* Li$_{2}$Zn$_{3}$Ga in P6$_{3}$/mmc, #194: r2SCAN fraction of incident solar radiation absorbed by a flat surface 33 %, −ε$_{1}$/ε$_{2}$ at 250 nm 1.45, reflectance at 250 nm 67 %, visible light transmittance of a film 10 nm thick 12 %
* ordered Mg$_{0.5}$Cd$_{0.5}$S in P3m1, #156, +3% axial strain in the [0001] direction: PET-OMAD-S+D3(BJ) (machine-learned potential) volume per atom 23.2 A^3/atom
* ordered CsI$_{0.25}$Br$_{0.75}$ in Im$\bar{3}$m, #229: PBE hole conductivity effective mass (directional harmonic mean) 0.979 mₑ, modulus of rigidity (Hill average) 8.61 GPa, VRH Young's modulus 22.06 GPa, maximum zone-centre vibrational frequency of the computational cell 87.62 cm-1, E$_{mix}$ (ref. CsBr and CsI, both Pm$\bar{3}$m) 14.00 meV/atom, VRH Poisson's ratio 0.281
* LiFeSe2 in I-42d: r2SCAN calculated density 3.98 g cm⁻³, cohesion energy 3.62 eV atom⁻¹
* Sr$_{3}$WO$_{6}$ in P2$_{1}$/c, #14: r2SCAN formation energy from the elements -2.99 eV atom⁻¹
* B2 PdCu in Pm$\bar{3}$m, #221: MEAM (force field) volume per atom 12.7 A^3/atom; vs expt.: volume = 13.34 Å³/atom (diffraction)
* CaRu3Ge2 in P6/mmm, no spin: r2SCAN calculated density 7.95 g cm⁻³, cohesion energy 5.04 eV atom⁻¹, density of states at the Fermi level 1.162 per eV per atom
* CuZn$_{2}$AlSe$_{4}$ in I$\bar{4}$, #82: r²SCAN+rVV10 shear modulus of elasticity 30 GPa, Young's modulus (Y) 80 GPa
* CsCl-type LiAg in Pm$\bar{3}$m, #221, biaxial ε$_{∥}$ = -1%, (110) plane: PBEsol (remark: without LO-TO splitting) highest Γ-point phonon frequency 358 cm-1
* gamma-MoC: PBE DOS within ~0.4 eV of E$_{F}$ 0.225 states/eV per atom, polarization-averaged intraband plasma energy 4.314 eV, intraband plasma frequency ω$_{p}$ (E ∥ ab) 4.470 eV, c-axis unscreened plasma energy 3.982 eV, orientationally averaged ρλ figure of merit 15.94 10⁻¹⁶ Ω m², (ρλ)_ab 15.02 10⁻¹⁶ Ω m²
* B$_{8}$PN$_{7}$ in P3m1, #156: PET-OMAD-S (machine-learned potential) E$_{mix}$ (ref. BN and BP, both P63mc) 297.9 meV/atom
* Tl4Ba3O5 in P-3m1: r²SCAN+rVV10 volume per atom 22.1 A^3/atom
* Zr$_{4}$P$_{3}$Te$_{2}$ in R$\bar{3}$m, #166: r²SCAN+rVV10 formation energy with respect to competing phases 73 meV/atom, cohesion energy 5.74 eV atom⁻¹, density of states at the Fermi level 0.43 per eV per atom
* NiFe$_{2}$TiO$_{6}$ in R3, #146: r2SCAN calculated density 5.21 g cm⁻³, cohesion energy 5.62 eV atom⁻¹
* LiEu2Cd in I4/mmm: r2SCAN largest local moment 7.02 Bohr magnetons, volume magnetization μ$_{0M}$ 0.00 T, absolute spin polarisation at the Fermi level 0.0 %, magnetic energy difference ΔE = E$_{other}$ − E$_{FM}$ (lowest-energy other order) -31 meV per magnetic atom
* Li2OsVO6 in Pnn2: r²SCAN+U calculated density 5.78 g cm⁻³
* SiBPF10 in Cm, element: P: the Bethe-Salpeter equation for an X-ray absorption spectrum (on r²SCAN's bands) BSE absorption cross-section at the first P K-edge peak 1.286 Mb
* TiN: PBEsol, harmonic lowest non-acoustic phonon frequency at Γ using the PBEsol functional (negative values denote imaginary modes) 535 cm-1, GGA-PBEsol frequency of the top Gamma-point phonon excluding the LO shift 535 cm-1, minimum phonon wavenumber over wave vectors that double the unit cell (DFT-PBEsol, negative when imaginary) 198 cm-1, largest imaginary phonon frequency from PBEsol (shown as negative, 0 if none) 0 cm-1, highest phonon frequency calculated with PBEsol 606 cm-1, mean vibrational frequency calculated with the PBEsol functional 400 cm-1
* ordered NiSi$_{0.125}$Ge$_{0.875}$ in Pm, #6, biaxial ε$_{∥}$ = +0.8%, (001) plane: SevenNet-0 (machine-learned potential) volume per atom 13.5 A^3/atom
* CsLiAs2O6 in P1: r2SCAN volume per atom 16.7 A^3/atom
* Li2VCl4 in Imma: r²SCAN+U+rVV10 largest local moment 2.48 Bohr magnetons, volume magnetization μ$_{0M}$ 0.00 T, magnetic energy difference ΔE = E$_{other}$ − E$_{FM}$ (lowest-energy other order) -12 meV per magnetic atom
* K$_{2}$Ga$_{2}$As$_{2}$O$_{7}$ in Imm2, #44: r2SCAN formation energy from the elements -1.82 eV atom⁻¹
* ZrTe$_{2}$ in P$\bar{3}$m1, #164, 2D form, 3-layer stack: LDA cleavage energy E$_{cl}$ 0.32 J/m²
* MgRh$_{2}$Tl in Fm$\bar{3}$m, #225: r2SCAN calculated density 11.18 g cm⁻³, cohesion energy 3.96 eV atom⁻¹, density of states at the Fermi level 0.36 per eV per atom
* rhombohedral ZnIn2S4 in R3m, sheet, 1 layer: PBE+D3(BJ) cleavage energy E$_{cl}$ 0.57 J/m²
* TaMoC$_{2}$ in P$\bar{3}$m1, #164: PBEsol (remark: without LO-TO splitting) highest Γ-point phonon frequency 670 cm-1
* HfSeTe in P3m1, #156, 2D form, 3-layer stack: rev-vdW-DF2 cleavage energy E$_{cl}$ 0.37 J/m²
* Ba3EuO3Cl3 in R3: r2SCAN (remark: the magnetic order is undecided) net magnetization 0.60 Bohr magnetons per atom
* RbCuUS3 in Cmcm: r2SCAN calculated density 5.29 g cm⁻³, cohesion energy 4.67 eV atom⁻¹
* CaSc$_{2}$I$_{6}$ in P312, #149: r²SCAN+rVV10 net magnetization 0.00 Bohr magnetons per atom
* SbCl$_{3}$ in P6$_{3}$/m, #176: time-dependent LDA TDDFT principal electron energy-loss peak position 19.5 eV
* Mo$_{2}$SiP in P$\bar{6}$m2, #187: PBEsol lowest q = 0 optical phonon frequency ν$_{opt}$ (minus sign if imaginary) 203.4 cm-1, ab-plane electron-phonon resistivity at room temperature 17.84 μΩ cm, c-axis electron-phonon resistivity at room temperature 15.27 μΩ cm, total EPC strength λ 0.287, mean free path of electrons at room temperature 8.265 nm